sodium cuprate(III) (C2/m, #12) / r²SCAN+SOC (remark: The undoped crystal's own electrons and holes change the coefficient by 10 μV/K or more up to 10¹⁸ per cm³ at 600 K and up to 10¹⁹ at 900 K, and the second set's often at heavier doping and lower temperature too. Those values, of which some even have their sign reversed, hang on the gap, and on giving electrons and holes the same relaxation time. r2SCAN usually makes a gap too narrow. HSE06 gives these bands a gap of 2.52 eV) / undoped conductivity over relaxation time (best conducting, 600 K): 0.0096 ×10¹⁸ per Ω m s / undoped conductivity over relaxation time (best conducting, 900 K): 0.30 ×10¹⁸ per Ω m s / undoped conductivity over relaxation time (second, 600 K): 0.0043 ×10¹⁸ per Ω m s / undoped conductivity over relaxation time (second, 900 K): 0.12 ×10¹⁸ per Ω m s / undoped conductivity over relaxation time (third, 600 K): 0.0014 ×10¹⁸ per Ω m s / undoped conductivity over relaxation time (third, 900 K): 0.037 ×10¹⁸ per Ω m s
TlCu3Se2 (C2/m) / r²SCAN+SOC (remark: The undoped crystal's own electrons and holes change the coefficient by 10 μV/K or more up to 10¹⁹ per cm³ at 300 K, up to 10²⁰ at 600 K and up to 10²⁰ at 900 K, and the second set's often at heavier doping and lower temperature too. Those values, of which some even have their sign reversed, hang on the gap, and on giving electrons and holes the same relaxation time. r2SCAN usually makes a gap too narrow. HSE06 gives these bands a gap of 0.62 eV) / undoped conductivity over relaxation time (300 K): 0.13 ×10¹⁸ per Ω m s / undoped conductivity over relaxation time (600 K): 1.8 ×10¹⁸ per Ω m s / undoped conductivity over relaxation time (900 K): 5.3 ×10¹⁸ per Ω m s
orthorhombic silicon diarsenide / r²SCAN+rVV10 / mean on site force constant (Si): 212 N/m / mean on site force constant (As): 161 N/m
BaTeI (Immm, #71), (0 1 0) facet, 16.2-Å-thick slab / DFT (PBEsol) / calculated smallest direct gap: 0.881 eV
AuScGe (P-62m, #189) / r2SCAN meta-GGA / states at Fermi level with spin-orbit coupling: 0.17 per eV per atom
Ni6Zr2HfSc3 (C2/m, #12) / r2SCAN meta-GGA / volume: 15.9 Å³/atom
Re2Ta3B2 (Cmmm, #65) / r²SCAN, harmonic / lowest optical phonon at Γ (negative if imaginary) by r2SCAN: 113 cm⁻¹ / highest phonon at Γ without the LO shift by r2SCAN: 649 cm⁻¹ / lowest phonon among the waves that double the cell (negative if imaginary) by r2SCAN: 61 cm⁻¹ / most imaginary phonon (negative, or 0 if there is none) by r2SCAN: 0 cm⁻¹ / top of the phonon spectrum by r2SCAN: 695 cm⁻¹ / mean phonon frequency by r2SCAN: 289 cm⁻¹
UGe3 (Pm-3m, #221) / r²SCAN+SOC / volume: 18.4 Å³/atom; vs measured: volume = 18.60 Å³/atom (diffraction)
Cd2Zn2Mg2S4TeSe (Cm, #8), periodic 1/1 multilayer / r2SCAN meta-GGA / density: 4.171 g/cm³ / mean distance to the nearest neighbour: 2.439 Å / lattice constant a: 21.30 Å / lattice constant b: 4.105 Å / lattice constant c: 7.140 Å / β of the conventional cell: 109.5 °
xenotime yttrium orthophosphate / r²SCAN+U, at the ground state's structure / estimated depth of Ce³⁺'s 5d level below the conduction band: 1.24 eV
Al4Ir3Mn4 (P4/mmm, #123), (0 0 1) facet / r2SCAN meta-GGA / surface energy: 1.99 J/m2
Ti4CO (P2/m) / MACE-MPA-0 (machine-learned potential) (remark: without LO-TO splitting) / top optical phonon: 551 cm-1
C6H5NO7PbS (P-1, #2) / r²SCAN+rVV10 / bulk modulus: 24 GPa
ScSiBO5 (P21/c, #14) / r2SCAN meta-GGA / density: 3.40 g/cm³ / cohesive energy: 6.64 eV/atom
AuRb2O2 (I4/mmm, #139) / r²SCAN+rVV10 / mean electron mass: 13.00 m_e
Tl/AlN(000-1) Schottky contact / r²SCAN with HSE06 band edges (remark: this method failed its lab check) / electron barrier: 4.24 eV / hole barrier: 1.36 eV
La2RhAgZn (P21/m) / r2SCAN meta-GGA / reflectance (450 nm): 50 % / reflectance (550 nm): 51 % / reflectance (633 nm): 54 % / reflectance (650 nm): 55 %
Bi4Rh2Ba3 (C2/m, #12) / r²SCAN+rVV10 / shear modulus: 19.2 GPa / Young's modulus: 50.6 GPa / Poisson ratio: 0.32 / density: 8.56 g/cm³ / hydrostatic bulk modulus: 45.1 GPa / universal anisotropy index: 1.5
C26H18Br2N2Ni (P-1, #2) / r²SCAN+rVV10 / quadrupole coupling size (Ni): 49.6 MHz / highest NQR line (Ni): 26.4 MHz / field gradient Vzz (Br): 45.6 ×10²¹ V/m² / field gradient's asymmetry (Br): 0.16 / quadrupole coupling size (Br): 340 MHz / highest NQR line (Br): 171 MHz
Al4ScCuO8 (R3m, #160) / HSE06 hybrid DFT / calculated band gap: 2.89 eV
Pt3Rh3V2 (P-6m2, #187) / r2SCAN meta-GGA / volume: 14.0 Å³/atom
Sn2GeTe3 (P-3m1, #164) / r²SCAN+rVV10 / gap slope with pressure: -83.5 meV/GPa / calculated gap slope with log volume: 4.13 eV / calculated least direct gap slope with log volume: 2.89 eV / hydrostatic bulk modulus: 49.5 GPa
interstitial H at the SiO2/Si(110) interface, graded model, 1.59×10¹⁴ cm⁻² / r2SCAN meta-GGA (remark: another sort of site lies lower; an idealized interface; this method failed its lab check) / segregation energy (from the interior of Si): -0.70 eV / potential step from the dopant (rise of SiO2's bands against Si's): -0.13 eV
OsBrCl4 (P-1, #2) / r²SCAN+rVV10 / field gradient Vzz (Br): 40.8 ×10²¹ V/m² / field gradient's asymmetry (Br): 0.34 / quadrupole coupling size (Br): 304 MHz / highest NQR line (Br): 155 MHz